Simulation summary

AlFeCa2PO3 [P4/nmm] by r2SCAN meta-GGA → highest magnetic moment on any atom 2.26 Bohr magnetons, volume magnetization μ0M 0.00 T, magnitude of the spin polarisation of the Fermi-level density of states 0.0 %, ferromagnetic stabilization energy relative to the lowest competing magnetic order -160 meV per magnetic atom
Fe4Ni5Ge3 [I-4m2] by r2SCAN meta-GGA → highest magnetic moment on any atom 3.04 Bohr magnetons, volume magnetization μ0M 1.05 T, magnitude of the spin polarisation of the Fermi-level density of states 26 %, ferromagnetic stabilization energy relative to the lowest competing magnetic order 6 meV per magnetic atom
Mn3Ni3SbAs2 [I-4m2] by r2SCAN meta-GGA → highest magnetic moment on any atom 3.85 Bohr magnetons, volume magnetization μ0M 1.01 T, magnitude of the spin polarisation of the Fermi-level density of states 72 %, ferromagnetic stabilization energy relative to the lowest competing magnetic order 148 meV per magnetic atom
VBeO2 [P3m1] by r2SCAN+U → highest magnetic moment on any atom 1.98 Bohr magnetons, volume magnetization μ0M 0.00 T, ferromagnetic stabilization energy relative to the lowest competing magnetic order -326 meV per magnetic atom
FeCoAs4 [P2/m] by r2SCAN meta-GGA (remark: the magnetic order is undecided) → highest magnetic moment on any atom 0.81 Bohr magnetons, volume magnetization μ0M 0.00 T, magnitude of the spin polarisation of the Fermi-level density of states 17 %, ferromagnetic stabilization energy relative to the lowest competing magnetic order -4 meV per magnetic atom
Fe5Tl2O9 [P-3m1] by r2SCAN meta-GGA → highest magnetic moment on any atom 3.61 Bohr magnetons, volume magnetization μ0M 0.00 T, magnitude of the spin polarisation of the Fermi-level density of states 0.0 %, ferromagnetic stabilization energy relative to the lowest competing magnetic order -320.8 meV per magnetic atom
U3As4 [R-3m] by GGA-PBE → highest magnetic moment on any atom 1.71 Bohr magnetons, volume magnetization μ0M 0.00 T, magnitude of the spin polarisation of the Fermi-level density of states 0.0 %, ferromagnetic stabilization energy relative to the lowest competing magnetic order -26 meV per magnetic atom; vs observed: U3As4 (I-43d): ordered moment 1.82 μB (for U, by neutron diffraction); U3As4 (Th3P4 type, I-43d): saturation moment per atom 0.733 μB
Tc2V3F15 [C2] by r2SCAN+U → highest magnetic moment on any atom 2.07 Bohr magnetons, volume magnetization μ0M 0.08 T, magnitude of the spin polarisation of the Fermi-level density of states 100 %, ferromagnetic stabilization energy relative to the lowest competing magnetic order -114 meV per magnetic atom
Sr2MgOsO6 [I4/m] by r2SCAN meta-GGA → highest magnetic moment on any atom 0.90 Bohr magnetons, volume magnetization μ0M 0.19 T, ferromagnetic stabilization energy relative to the lowest competing magnetic order 32 meV per magnetic atom
Fe2AgNaSe4 [I-4] by r2SCAN+rVV10 → highest magnetic moment on any atom 3.45 Bohr magnetons, volume magnetization μ0M 0.00 T, ferromagnetic stabilization energy relative to the lowest competing magnetic order -469 meV per magnetic atom
ScFeC [P42/mmc] by GGA-PBE → highest magnetic moment on any atom 0.85 Bohr magnetons, volume magnetization μ0M 0.00 T, magnitude of the spin polarisation of the Fermi-level density of states 0.0 %, ferromagnetic stabilization energy relative to the lowest competing magnetic order -27 meV per magnetic atom
FeCs4SbCl12 [P4/mmm] by r2SCAN+U+rVV10 → highest magnetic moment on any atom 4.08 Bohr magnetons, volume magnetization μ0M 0.00 T, ferromagnetic stabilization energy relative to the lowest competing magnetic order -4 meV per magnetic atom
TiNa2Cl4 [Pbam] by r2SCAN meta-GGA (remark: the magnetic order is undecided) → highest magnetic moment on any atom 1.55 Bohr magnetons, volume magnetization μ0M 0.15 T, ferromagnetic stabilization energy relative to the lowest competing magnetic order 0.0 meV per magnetic atom
CdCu2Gd2 [P4/mbm] by r2SCAN meta-GGA → highest magnetic moment on any atom 7.18 Bohr magnetons, volume magnetization μ0M 1.68 T, magnitude of the spin polarisation of the Fermi-level density of states 16 %, ferromagnetic stabilization energy relative to the lowest competing magnetic order 14 meV per magnetic atom
UTlS3 [Pnma] by r2SCAN+rVV10 → highest magnetic moment on any atom 1.16 Bohr magnetons, volume magnetization μ0M 0.00 T
VLiH4 [P4/mmm] by r2SCAN meta-GGA → highest magnetic moment on any atom 1.22 Bohr magnetons, volume magnetization μ0M 0.00 T, magnitude of the spin polarisation of the Fermi-level density of states 0.0 %, ferromagnetic stabilization energy relative to the lowest competing magnetic order -181 meV per magnetic atom
Fe4Sr2GeP3 [Amm2] by r2SCAN meta-GGA → highest magnetic moment on any atom 2.48 Bohr magnetons, volume magnetization μ0M 0.00 T, magnitude of the spin polarisation of the Fermi-level density of states 0.0 %, ferromagnetic stabilization energy relative to the lowest competing magnetic order -178 meV per magnetic atom
Co(OH)2 [Cmc21] by r2SCAN+rVV10 → highest magnetic moment on any atom 2.52 Bohr magnetons, volume magnetization μ0M 0.00 T, ferromagnetic stabilization energy relative to the lowest competing magnetic order -18 meV per magnetic atom
Sr2YRuO6 [P1] by r2SCAN meta-GGA → highest magnetic moment on any atom 1.55 Bohr magnetons, volume magnetization μ0M 0.00 T, ferromagnetic stabilization energy relative to the lowest competing magnetic order -18 meV per magnetic atom; vs observed: Sr2YRuO6 (P21/c): ordered moment 1.85 μB (for Ru, at a low temperature)
CoFe3MgY [R3m] by r2SCAN meta-GGA → highest magnetic moment on any atom 2.68 Bohr magnetons, volume magnetization μ0M 1.04 T, magnitude of the spin polarisation of the Fermi-level density of states 68 %, ferromagnetic stabilization energy relative to the lowest competing magnetic order 74 meV per magnetic atom
CoKO2 [Ima2] by r2SCAN+U → highest magnetic moment on any atom 2.72 Bohr magnetons, volume magnetization μ0M 0.00 T, ferromagnetic stabilization energy relative to the lowest competing magnetic order -312 meV per magnetic atom
Nb2VO6 [P21/c] by r2SCAN+U → highest magnetic moment on any atom 2.05 Bohr magnetons, volume magnetization μ0M 0.00 T, ferromagnetic stabilization energy relative to the lowest competing magnetic order -12.3 meV per magnetic atom
MnFe2As [P4/mmm] by r2SCAN meta-GGA → highest magnetic moment on any atom 3.31 Bohr magnetons, volume magnetization μ0M 1.96 T, magnitude of the spin polarisation of the Fermi-level density of states 29 %, ferromagnetic stabilization energy relative to the lowest competing magnetic order 25.1 meV per magnetic atom
RhFeSbO6 [P4_2nm] by r2SCAN+U → highest magnetic moment on any atom 4.00 Bohr magnetons, volume magnetization μ0M 0.00 T, ferromagnetic stabilization energy relative to the lowest competing magnetic order -14 meV per magnetic atom